{"compound": "zinc-blende BN", "system": "at 2 gigapascals", "measured": "BN (cubic, F-43m): hole mobility 500 cm²/(V s) (5e+18 carriers per cm³, Hall mobility, p-type); BN (cubic, F-43m) at ambient pressure: electron mobility 200 cm²/(V s) (300 K)", "method": "PBEsol on HSE06 bands+SOC", "directionally averaged electron mobility at room temperature [cm2/V·s]": 1187, "one-third of the trace of the hole mobility tensor at room temperature [cm2/V·s]": 355.3}
{"compound": "GaSb-I", "system": "-3.6% equibiaxial strain in (001)", "measured": "unstrained GaSb (cubic, F-43m): electron mobility 4000 cm²/(V s) (300 K); unstrained GaSb (sphalerite, F-43m): hole mobility 1400 cm²/(V s) (298 K)", "method": "PBEsol on HSE06 bands+SOC", "directionally averaged electron mobility at room temperature [cm2/V·s]": 1308, "directionally averaged electron mobility in the plane of the applied strain at room temperature [cm2/V·s]": 1256, "μe at room temperature (⊥ strained plane) [cm2/V·s]": 1413, "one-third of the trace of the hole mobility tensor at room temperature [cm2/V·s]": 5769, "mean in-plane hole mobility at room temperature (plane of strain) [cm2/V·s]": 7115, "hole mobility μh normal to the plane of strain at room temperature [cm2/V·s]": 3077}
{"compound": "ordered Ge0.5Si0.5C", "space_group": "P-6m2, hexagonal", "system": "under +0.75% shear between [11-20] and [0001]", "method": "PBEsol on HSE06 bands+SOC", "directionally averaged electron mobility at room temperature [cm2/V·s]": 158.6, "one-third of the trace of the hole mobility tensor at room temperature [cm2/V·s]": 51.32}
{"compound": "stishovite (SiO2)", "space_group": "P42/mnm", "system": "-1% uniaxial strain along [100]", "measured": "unstrained SiO2 (amorphous): electron mobility 20 cm²/(V s) (300 K, lattice mobility)", "method": "PBEsol on HSE06 bands+SOC", "directionally averaged electron mobility at room temperature [cm2/V·s]": 371.9, "longitudinal electron mobility (parallel to stress, 300 K) [cm2/V·s]": 329.8, "mean electron mobility transverse to the applied stress at room temperature [cm2/V·s]": 392.9}
{"compound": "MgGeN2", "space_group": "R-3m, rhombohedral", "system": "+1.6% [0001] uniaxial strain", "method": "PBEsol on HSE06 bands+SOC", "directionally averaged electron mobility at room temperature [cm2/V·s]": 402.5, "longitudinal electron mobility (parallel to stress, 300 K) [cm2/V·s]": 314.9, "mean electron mobility transverse to the applied stress at room temperature [cm2/V·s]": 446.2, "one-third of the trace of the hole mobility tensor at room temperature [cm2/V·s]": 68.90, "hole mobility along the stress direction at room temperature [cm2/V·s]": 16.33, "mean hole mobility transverse to the applied stress at room temperature [cm2/V·s]": 95.19}
{"compound": "rock-salt MgSe", "system": "at 1.5 gigapascals", "method": "PBEsol on HSE06 bands+SOC", "directionally averaged electron mobility at room temperature [cm2/V·s]": 156.6, "one-third of the trace of the hole mobility tensor at room temperature [cm2/V·s]": 26.88}
{"compound": "wurtzite ZnO", "space_group": "P63mc", "system": "-0.5% biaxial strain in the (0001) plane", "measured": "unstrained ZnO (P63mc): electron mobility 190 cm²/(V s) (298 K)", "method": "PBEsol on HSE06 bands+SOC", "directionally averaged electron mobility at room temperature [cm2/V·s]": 301.8, "directionally averaged electron mobility in the plane of the applied strain at room temperature [cm2/V·s]": 321.3, "μe at room temperature (⊥ strained plane) [cm2/V·s]": 262.6}
{"compound": "Zr2N2S", "space_group": "P-3m1", "system": "+3% biaxial strain in the (0001) plane", "method": "PBEsol on HSE06 bands+SOC", "directionally averaged electron mobility at room temperature [cm2/V·s]": 166.6, "directionally averaged electron mobility in the plane of the applied strain at room temperature [cm2/V·s]": 195.9, "μe at room temperature (⊥ strained plane) [cm2/V·s]": 108.1, "one-third of the trace of the hole mobility tensor at room temperature [cm2/V·s]": 162.3, "mean in-plane hole mobility at room temperature (plane of strain) [cm2/V·s]": 149.7, "hole mobility μh normal to the plane of strain at room temperature [cm2/V·s]": 187.4}
{"compound": "wurtzite InN", "space_group": "P63mc, hexagonal", "system": "+1.5% equibiaxial strain in (0001)", "measured": "InN (wurtzite, P63mc): electron mobility 3200 cm²/(V s) (298 K, low doping); unstrained InN (wurtzite, P63mc): hole mobility 30 cm²/(V s) (300 K)", "method": "PBEsol on HSE06 bands+SOC", "directionally averaged electron mobility at room temperature [cm2/V·s]": 5119, "directionally averaged electron mobility in the plane of the applied strain at room temperature [cm2/V·s]": 5560, "μe at room temperature (⊥ strained plane) [cm2/V·s]": 4237, "one-third of the trace of the hole mobility tensor at room temperature [cm2/V·s]": 61.46, "mean in-plane hole mobility at room temperature (plane of strain) [cm2/V·s]": 46.57, "hole mobility μh normal to the plane of strain at room temperature [cm2/V·s]": 91.24}
{"compound": "zinc-blende AlAs", "measured": "electron mobility 294 cm²/(V s) (295 K, Hall mobility), hole mobility 100 cm²/(V s) (zincblende)", "method": "PBEsol on HSE06 bands+SOC", "directionally averaged electron mobility at room temperature [cm2/V·s]": 455.9, "longitudinal electron mobility (parallel to stress, 300 K) [cm2/V·s]": 455.9, "mean electron mobility transverse to the applied stress at room temperature [cm2/V·s]": 455.9, "one-third of the trace of the hole mobility tensor at room temperature [cm2/V·s]": 188.5, "hole mobility along the stress direction at room temperature [cm2/V·s]": 188.5, "mean hole mobility transverse to the applied stress at room temperature [cm2/V·s]": 188.5}
{"compound": "ordered Sc0.5In0.5N", "space_group": "P-4m2, tetragonal", "method": "PBEsol on HSE06 bands+SOC", "directionally averaged electron mobility at room temperature [cm2/V·s]": 594.2, "electron mobility perpendicular to the c axis at room temperature [cm2/V·s]": 644.0, "electron mobility μe in the c direction at room temperature [cm2/V·s]": 494.8, "directionally averaged electron mobility in the plane of the applied strain at room temperature [cm2/V·s]": 644.0, "μe at room temperature (⊥ strained plane) [cm2/V·s]": 494.8, "one-third of the trace of the hole mobility tensor at room temperature [cm2/V·s]": 43.77}
{"compound": "Sr2NH", "space_group": "R-3m, rhombohedral", "system": "+2.4% [11-20] uniaxial strain", "method": "PBEsol on HSE06 bands+SOC", "directionally averaged electron mobility at room temperature [cm2/V·s]": 61.60, "longitudinal electron mobility (parallel to stress, 300 K) [cm2/V·s]": 73.15, "mean electron mobility transverse to the applied stress at room temperature [cm2/V·s]": 55.83}
{"compound": "Sr2ZnN2", "space_group": "I4/mmm", "method": "PBEsol on HSE06 bands+SOC", "directionally averaged electron mobility at room temperature [cm2/V·s]": 83.86, "electron mobility perpendicular to the c axis at room temperature [cm2/V·s]": 55.09, "electron mobility μe in the c direction at room temperature [cm2/V·s]": 141.4}
{"compound": "ordered In0.5Ga0.5N", "space_group": "P3m1, trigonal", "system": "-2% equibiaxial strain in (0001)", "method": "PBEsol on HSE06 bands+SOC", "directionally averaged electron mobility at room temperature [cm2/V·s]": 1571, "directionally averaged electron mobility in the plane of the applied strain at room temperature [cm2/V·s]": 1399, "μe at room temperature (⊥ strained plane) [cm2/V·s]": 1915, "one-third of the trace of the hole mobility tensor at room temperature [cm2/V·s]": 47.98, "mean in-plane hole mobility at room temperature (plane of strain) [cm2/V·s]": 55.72, "hole mobility μh normal to the plane of strain at room temperature [cm2/V·s]": 32.50}
{"compound": "CuAu-ordered Ga0.5Al0.5As", "method": "PBEsol on HSE06 bands+SOC", "directionally averaged electron mobility at room temperature [cm2/V·s]": 1366, "electron mobility perpendicular to the c axis at room temperature [cm2/V·s]": 1316, "electron mobility μe in the c direction at room temperature [cm2/V·s]": 1467, "longitudinal electron mobility (parallel to stress, 300 K) [cm2/V·s]": 1467, "mean electron mobility transverse to the applied stress at room temperature [cm2/V·s]": 1316, "one-third of the trace of the hole mobility tensor at room temperature [cm2/V·s]": 226.4}
{"compound": "InSc2N3", "space_group": "I-4m2, tetragonal", "method": "PBEsol on HSE06 bands+SOC", "directionally averaged electron mobility at room temperature [cm2/V·s]": 538.1, "electron mobility perpendicular to the c axis at room temperature [cm2/V·s]": 576.9, "electron mobility μe in the c direction at room temperature [cm2/V·s]": 460.6, "one-third of the trace of the hole mobility tensor at room temperature [cm2/V·s]": 62.04, "μh (⊥ c, 300 K) [cm2/V·s]": 68.54, "out-of-plane (c-axis) hole mobility at room temperature [cm2/V·s]": 49.05}